an optimally tuned hybrid (PBE-based, with a spin-orbit correction) predicts that Ca2PbO4 (space group Pbam) has a computed excess of the least direct gap over the band gap, by the optimally tuned hybrid of 0.26 eV.
DFT-r2SCAN gives Ba2IrPd3Sn4 (space group P-4m2) an electrons per atom (filled shells, Sn 5s) of 1.5, a band centre from the Fermi level (filled shells, Sn 5s) of -7.42 eV, an electrons per atom (filled shells, Sn 5p) of 2.9 and a band centre from the Fermi level (filled shells, Sn 5p) of -2.77 eV.
r²SCAN+U gives WInSr₂O₆ (space group P2₁/c, no. 14) a mean Bader charge (Sr) of 1.63 e, a mean Bader charge (In) of 1.98 e, a mean Bader charge (W) of 2.86 e and a mean Bader charge (O) of -1.35 e.
DFT-HSE06 predicts that neutral H at an interstitial site in VHf₃O₈ (space group C2/m, no. 12) (calculated in a cell of 36 atoms) has a computed gap between filled and empty levels of 1.687 eV, a net spin moment of the cell of 4 μB and a largest spin moment on one atom of 1.654 μB.
DFT-HSE06 predicts that FeZr₆Sb₂ (space group P6̄2m, no. 189) has a computed band gap of 0.00 eV.
DFT-r2SCAN predicts that dihafnium selenide (space group P6₃/mmc, no. 194) has a plasma energy of 2.2 eV, a root mean square Fermi speed of 0.33 ×10⁶ m/s, a states of both spins at Fermi level of 0.37 per eV per atom, an electron phonon coupling lambda of 0.26, a transport electron phonon coupling of 0.28 and a phonon energy below which half of the transport coupling lies of 12 meV.
DFT-r2SCAN gives CaCuBN (space group P4/nmm) an elastic constant (C11) of 190 GPa, an elastic constant (C12) of 93.1 GPa, an elastic constant (C13) of 67.9 GPa, an elastic constant (C33) of 244 GPa, an elastic constant (C44) of 67.1 GPa and an elastic constant (C66) of 98.6 GPa.
r²SCAN+rVV10 with HSE06 band edges predicts that Mo on the Te site in 2H-molybdenum ditelluride (Δμ at the growth limit of lowest defect ΔH_f) has a formation energy with Fermi level in mid gap of 4.08 eV.
DFT-r2SCAN predicts that Lu5Ga3 (space group P63/mcm) has an electrons per atom (filled shells, Ga 4p) of 2.5 and a band centre from the Fermi level (filled shells, Ga 4p) of -1.51 eV.
DFT-r2SCAN gives AlTi₂C (space group R3̄m, no. 166) a highest mode slope of 4.2 cm-1/GPa, a highest mode Gruneisen parameter of 0.91, a least Gruneisen parameter of modes from 50 cm-1 of 0.74 and a bulk modulus of 142 GPa. In the lab, AlTi2C (P63/mmc) shows a bulk modulus of 144 GPa (polycrystal, ultrasonic speeds of sound).
DFT-r2SCAN predicts that AlBeLa₃S₇ (space group P6₃, no. 173) has a rms displacement along one axis at 298 K (La) of 0.096 Å, a rms displacement along one axis at 298 K (Be) of 0.102 Å, a rms displacement along one axis at 298 K (Al) of 0.089 Å and a rms displacement along one axis at 298 K (S) of 0.094 Å.
r²SCAN+U+rVV10 gives PbMn5Br12 (space group C2/m) an energy above hull of 19 meV/atom, a density of 4.70 g/cm³ and a formation energy with spin-orbit coupling of -1.187 eV/atom.